DFT results

According to DFT (r2SCAN), Sr<sub>3</sub>CaMn<sub>2</sub>FeO<sub>10</sub> (space group No. 107) (remark: the magnetic order is undecided) has a maximum atomic magnetic moment μ<sub>max</sub> of 2.99 μB, a magnetisation μ<sub>0M</sub> of 0.14 T, a modulus of the electron spin polarization P(E<sub>F</sub>) of 2 % and a min(E<sub>non</sub>-FM) − E<sub>FM</sub> of -4 meV per magnetic atom.

According to HSE06 + spin-orbit coupling, positive charge carriers (holes) in ZnSc<sub>2</sub>S<sub>4</sub> thiospinel has a S at carrier concentration 1e+18 cm⁻³ and T = 600 K of 639 μV K⁻¹, a S at carrier concentration 1e+19 cm⁻³ and T = 600 K of 442 μV K⁻¹, a S at carrier concentration 1e+20 cm⁻³ and T = 600 K of 253 μV K⁻¹ and a S at carrier concentration 1e+21 cm⁻³ and T = 600 K of 101 μV K⁻¹.

According to r²SCAN+rVV10 with HSE06 band edges, In on the Cd site (InCd) in Cu<sub>2</sub>CdSnTe<sub>2</sub>S<sub>2</sub> (space group No. 42) (at the defect's most favorable μ limit) (remark: further charges may be stable) has a formation energy in the +1 charge state with the Fermi level at the valence band maximum of 0.05 eV and a formation energy in the -1 charge state with the Fermi level at the valence band maximum of 1.59 eV.

At the r²SCAN+rVV10 level, NpO<sub>2</sub>(NO<sub>3</sub>)<sub>2</sub>·3H<sub>2</sub>O (space group No. 2) shows a magnetisation μ<sub>0M</sub> of 0.057 T.

When FeB (Pnma) is measured, the ordered moment is 1.1 μB (for Fe, 4 K, magnetisation). According to DFT (PBEsol), FeB (space group Cmcm) has a density of electronic states g(E) within roughly 0.2 eV on either side of the Fermi level of 0.803 states/eV per atom, an average Fermi velocity of 2.489 10⁵ m/s, a spin polarisation of the electronic states near the Fermi level of -55.85 % and a largest local magnetic moment (spin contribution) of 1.169 μB.

According to DFT (r2SCAN), Fe<sub>4</sub>RhAl<sub>5</sub> (space group No. 47) has a stiffness coefficient c<sub>44</sub> of 117 GPa, a stiffness coefficient c<sub>55</sub> of 102 GPa and a stiffness coefficient c<sub>66</sub> of 148 GPa.

According to r²SCAN+D4, Hg<sub>9</sub>Al<sub>2</sub>Ge<sub>4</sub>F<sub>24</sub> (space group No. 2) (wavelength: 633, thickness: 10) has a color coordinate a* of 6, a CIE b* of -12, a CIELAB chroma C*<sub>ab</sub> of 13, a solar absorption efficiency of a flat surface of 61 %, a luminous transmittance in daylight (10 nm film) of 60 % and a width of the hyperbolic energy window of 0.84 eV.

According to r²SCAN+D3(BJ), AsS2 (space group Pa-3) has a density of electronic states g(E) within roughly 0.4 eV on either side of the Fermi level of 0.659 states/eV per atom, a G<sub>H</sub> of 18.46 GPa, a Young's modulus (Voigt–Reuss–Hill average) of 51.42 GPa, a ΔE relative to P21 of 375.4 meV atom⁻¹, a Poisson's ratio ν<sub>H</sub> in the Hill approximation of 0.392 and a longitudinal sound speed in the polycrystalline material of 5.055 km/s.

At the DFT (r2SCAN) level, Ca<sub>2</sub>Zn<sub>2</sub>Sn<sub>3</sub> (space group No. 63) shows a Ca 3d PDOS at E<sub>F</sub> (states/eV/Ca atom) of 0.25, a Zn 3d PDOS at E<sub>F</sub> (states/eV/Zn atom) of 0.008, a Sn 5s PDOS at E<sub>F</sub> (states/eV/Sn atom) of 0.035 and a Sn 5p PDOS at E<sub>F</sub> (states/eV/Sn atom) of 0.28.

At the DFT (PBEsol) level, Be<sub>2</sub>Si<sub>2</sub>SbAs<sub>3</sub> (space group No. 5) shows a theoretical band gap of 0.66 eV.

At the r²SCAN with HSE06 band edges level, Mg on the La site (MgLa) in LaTa<sub>3</sub>O<sub>9</sub> (space group No. 62) (at the defect's most favorable μ limit) (remark: further charges may be stable) shows a formation energy in the +1 charge state with the Fermi level at the valence band maximum of 2.38 eV and a formation energy in the -1 charge state with the Fermi level at the valence band maximum of 3.71 eV.

According to r²SCAN+rVV10, Fm-3m MgS(100) on Fm-3m HfO2(111) has a work of separation (WoS) of 0.58 J/m^2, a closest atomic contact across the interface of 2.02 angstrom and a dipole potential step across the interface of -0.06 eV.

According to DFT (r2SCAN), Sr<sub>3</sub>Pd<sub>4</sub>In<sub>4</sub> (space group No. 217) has a stiffness coefficient c<sub>11</sub> of 95.9 GPa, a stiffness coefficient c<sub>12</sub> of 52.0 GPa and a stiffness coefficient c<sub>44</sub> of 21.9 GPa.

At the DFT (r2SCAN) level, Sc<sub>2</sub>GaAs (space group No. 63) shows a 3d orbital population per Sc atom (occupied states) of 1.8, a normalized first moment of the occupied Sc 3d projected density of states about E<sub>F</sub> of -2.10 eV, a 4s orbital population per Ga atom (occupied states) of 1.1, a normalized first moment of the occupied Ga 4s projected density of states about E<sub>F</sub> of -6.44 eV, a 4p orbital population per Ga atom (occupied states) of 2.6 and a normalized first moment of the occupied Ga 4p projected density of states about E<sub>F</sub> of -2.23 eV.

According to hybrid DFT (HSE06), Ag5In (space group C2/m) (remark: without LO-TO splitting) has a highest Γ-point phonon frequency of 154 1/cm.

At the r²SCAN+rVV10 level, a cubic Si (100)/tetragonal InGaAs<sub>2</sub> (001) [zincblende (100)] junction shows a closest atomic contact across the interface of 2.35 angstrom.

According to DFT (r2SCAN), Zn<sub>2</sub>BiSbO<sub>6</sub> (space group No. 148) has a ΔH<sub>f</sub> of -1.50 eV per atom.

According to DFT (r2SCAN), TaWO6 (space group Fm-3m) has a 5d orbital population per Ta atom (occupied states) of 2.2, a normalized first moment of the occupied Ta 5d projected density of states about E<sub>F</sub> of -3.77 eV, a 5d orbital population per W atom (occupied states) of 3.0, a normalized first moment of the occupied W 5d projected density of states about E<sub>F</sub> of -4.41 eV, a 2p orbital population per O atom (occupied states) of 4.8 and a normalized first moment of the occupied O 2p projected density of states about E<sub>F</sub> of -2.54 eV.

At the DFT (r2SCAN) level, BaPu2O6 (space group P-31m) shows a shortest Pu–O distance of 2.14 angstrom and a shortest Ba–O distance of 2.74 angstrom.

At the DFT (r2SCAN) level, Sr<sub>2</sub>Zn<sub>4</sub>Ge<sub>3</sub>Si (space group No. 115) shows a ρ × λ (worst axis) of 119 ×10⁻¹⁶ Ω m².

At the DFT (r2SCAN) level, AlB2-type BaGa<sub>2</sub> shows a rigidity modulus of 28.5 GPa, a tensile modulus of 69.5 GPa, a Poisson's ratio (μ) of 0.22, a density of 5.31 g cm⁻³, a bulk modulus of elasticity of 40.7 GPa and a universal elastic anisotropy index of 0.07.

At the DFT (r2SCAN) level, LaScZn<sub>2</sub>Ga<sub>2</sub> (space group No. 164) shows a CIE L* of 77, a redness (a*) of -2, a yellowness (b*) of 5 and a C*<sub>ab</sub> of 6.

According to BEEF-vdW, Ca<sub>2</sub>PtP (space group No. 38) has a density of electronic states g(E) within roughly 0.2 eV on either side of the Fermi level of 0.693 states/eV per atom and an average Fermi velocity of 2.588 10⁵ m/s.

At the DFT (r2SCAN) level, KRhVS3 (space group P21/m) shows a hole effective mass along b of 1.4 m₀, a valence-band hole effective mass at an angle of 3° to the reciprocal axis c* of 2.3 m₀ and a hole band mass in a direction inclined at 3° to [100] of 11 m₀.